DFT results

formula & space group & system & theory & remark & result & measured \\
\hline
cubic Sc₅Mg₂₄ & I4̄3m & - & r²SCAN & - & total magnetic moment per atom 0.1 μB per atom & - \\
monoclinic RaPbI₄ & C2/m & - & r2SCAN+rVV10 & - & valence-band density-of-states effective mass 3.3 m0; effective density of states for holes at T = 300 K 1.5e+20 cm^-3; energy separation between the two highest valence bands 0.24 eV & - \\
tetragonal Ti₈Ta₄CoNi₃ & I4/mmm & - & MACE-MPA-0 (machine-learned potential) & - & enthalpy of formation -0.2 eV per atom & - \\
Cd2Al2Se3Te2 & P-3m1 & on the lattice of Mg2Al2Se3Te2 & vdW-DF3-opt2 & - & lowest Γ-point phonon frequency excluding acoustic modes (imaginary reported as negative) 26.86 1/cm & - \\
triclinic ZnAl₂Te₃Se & P1 & - & r2SCAN + SOC & - & Δ_SO 0.72 eV; spin splitting of the valence band 0.00 meV; VB spin-splitting coefficient α 0.09 eV Å; spin-orbit-induced spin splitting in the conduction band 5 meV; conduction-band spin-splitting constant α 0.28 eV Å & - \\
SrGa2Ge2O8 & P21/c & La on Sr's site & r2SCAN with HSE06 band edges & further charges may be stable & N_unpaired (q = +1) 0.00; N_unpaired (q = 0) 1 & - \\
wurtzite magnesium selenide & - & -1.5% axial strain in the [112̄0] direction & MN15 & - & average volume per atom 26 Å3/atom & - \\
monoclinic W₂SeS₃ & Pm & missing W atom, crystallographic site 1b, atomic coordinates (0.49, 0.5, 1.0) & r2SCAN+rVV10 with HSE06 band edges & further charges may be stable & ε(0/1-) − E_v 0.41 eV; E_c − ε(0/1-) 1.13 eV; ε(1-/2-) − E_v 0.82 eV; E_c − ε(1-/2-) 0.71 eV; ε(2-/3-) − E_v 1.30 eV; E_c − ε(2-/3-) 0.23 eV & - \\
tetragonal V₄MoFe & P4/mmm & - & r²SCAN & - & total magnetic moment per atom 0.0 μB per atom & - \\
NaPbBiO3 & P21/m & - & r2SCAN+rVV10 & - & E_hull 48 meV per atom; crystal binding energy relative to isolated atoms 3.95 eV per atom; mass density 7.92 g/cm3; ΔH_f (incl. SOC) -1.287 eV per atom & - \\
trigonal selenium & P3₁21 & - & PBEsol & - & lowest Γ-point phonon frequency excluding acoustic modes (imaginary reported as negative) 127.3 1/cm & - \\
zabuyelite (lithium carbonate) & C2/c & - & HSE06 & - & theoretical energy gap 7.2 eV & optical gap 7.5 eV (roughly, between 7.1 and 7.6 eV by the onset's assumed shape, at 295 K, by reflection electron energy loss spectroscopy) \\
tetragonal BaPbCl₄ & P4/mmm & - & r²SCAN & - & lowest Γ-point phonon frequency excluding acoustic modes (imaginary reported as negative) 20.88 1/cm; orientationally averaged electronic relative permittivity ε_r,∞ 3.462; long-wavelength refractive index n_∞ averaged over polarisation directions 1.861; Δn (n_e − n_o) -0.035 & - \\
triclinic C₈H₂₆O₄Pt₂ & P1̄ & - & r2SCAN+rVV10 & - & 5d-projected electron count per Pt site in the occupied bands 8.1; normalized first moment of the occupied Pt 5d projected density of states about the VBM -2.27 eV; 1s-projected electron count per H site in the occupied bands 0.7; normalized first moment of the occupied H 1s projected density of states about the VBM -5.17 eV; 2p-projected electron count per C site in the occupied bands 3.3; normalized first moment of the occupied C 2p projected density of states about the VBM -4.37 eV & - \\
HfO2 & Pca21 & Si on Hf's site next to Ta on Hf's site & r²SCAN & some electrons of Si_Hf–Ta_Hf(-6) may be the host's own; Si_Hf–Ta_Hf(-6) may not be converged; the host may rearrange around Si_Hf–Ta_Hf(-6) & metastable ε(5-/6-) − E_v 4.94 eV & - \\
chalcopyrite copper aluminum disulfide & - & +1% axial strain in the [001] direction & PBEsol & - & average volume per atom 18 Å3/atom & unstrained CuAlS2 (I-42d): volume 18.38 Å³/atom (diffraction) \\
YScAl2N4 & C2/m & +4.5% biaxial strain in the (001) plane & r²SCAN & doubtful: two programs disagree under PBEsol & longest Al–neighbour distance in the first coordination sphere 2.303 Å & - \\
tetragonal Sr₂ZnPtO₆ & I4/m & - & r²SCAN & - & λ at the reflectance dip 570 nm; R at the reflectance dip 10 % & - \\
hexagonal CsDyO₂ & P6₃/mmc & - & r2SCAN+rVV10 & - & enthalpy of formation -3.0 eV per atom & - \\
TiPdZn6 & P4/mmm & - & r²SCAN & - & 3d-projected electron count per Ti site in the occupied bands 3.5; band center ε_3d − E_F of occupied Ti states -1.46 eV; 4d-projected electron count per Pd site in the occupied bands 9.6; band center ε_4d − E_F of occupied Pd states -3.70 eV; 3d-projected electron count per Zn site in the occupied bands 10; band center ε_3d − E_F of occupied Zn states -7.71 eV & - \\
monoclinic Rb₂K₃TeO₆ & C2/m & - & r²SCAN & - & rubidium electric field gradient (V_zz) 12.5 ×10²¹ V/m²; Rb quadrupolar asymmetry parameter η_Q 0.11; magnitude of the Rb quadrupole coupling constant 40.3 MHz; highest Rb NQR frequency 20.2 MHz; tellurium electric field gradient (V_zz) -1.69 ×10²¹ V/m²; Te quadrupolar asymmetry parameter η_Q 0.36 & - \\
Ru4AlSn3 & Im-3m & - & PBEsol & - & enthalpy of formation -0.2 eV per atom & - \\
triclinic C₄H₉NaO₇ & P1̄ & - & r2SCAN+rVV10 & - & electron mass 4° off the [110] direction 2.0 m0; electron mass 2° off the [11̄0] direction 4.0 m0 & - \\
K5AuO2S & P4/mmm & - & DD-RSH-CAM & - & theoretical smallest direct gap 4.678 eV & - \\
monoclinic Y₃CmS₆ & P2₁/m & - & r²SCAN & - & enthalpy of formation -2.4 eV per atom & - \\
YScPdZn & P4mm & - & r²SCAN & - & yttrium electric field gradient (V_zz) -2.95 ×10²¹ V/m²; Y quadrupolar asymmetry parameter η_Q 0.00; scandium electric field gradient (V_zz) 1.12 ×10²¹ V/m²; Sc quadrupolar asymmetry parameter η_Q 0.00; magnitude of the Sc quadrupole coupling constant 5.95 MHz; highest Sc NQR frequency 1.28 MHz & - \\
Nb12WO33 & C2 & holes & r2SCAN + SOC & The holes are so heavy that they may hop rather than move in bands, which the calculation assumes & thermopower at 300 K for a doping level of 1e+18 cm⁻³ 691 μV/K; thermopower at 300 K for a doping level of 1e+19 cm⁻³ 492 μV/K; thermopower at 300 K for a doping level of 1e+20 cm⁻³ 295 μV/K; thermopower at 300 K for a doping level of 1e+21 cm⁻³ 108 μV/K & - \\
Y2Zr & C2/m & - & r²SCAN & - & Bader volume averaged over Y sites 24.1 Å^3; Bader volume averaged over Zr sites 40.5 Å^3 & - \\
Cd2P2O7 & P-1 & electrons & r2SCAN + SOC & - & thermopower at 900 K for a doping level of 1e+18 cm⁻³ -530 μV/K; thermopower at 900 K for a doping level of 1e+19 cm⁻³ -334 μV/K; thermopower at 900 K for a doping level of 1e+20 cm⁻³ -152 μV/K & - \\
tetragonal Na₂UF₈ & I4/mmm & - & r²SCAN & - & total magnetic moment per atom 0.0 μB per atom & - \\
BaCO₃ (001) with an YZn (100) overlayer, fit 2 & - & - & r2SCAN+rVV10 & - & shortest interatomic distance across the interface 2.09 Å; interface dipole potential step ΔV 2.74 eV & - \\
tetragonal Ca₂Pt₃CuSi₄ & P4̄m2 & - & PBEsol + SOC & - & phonon energy at 50% accumulation of the 77 K electrical resistivity 8.0 meV & - \\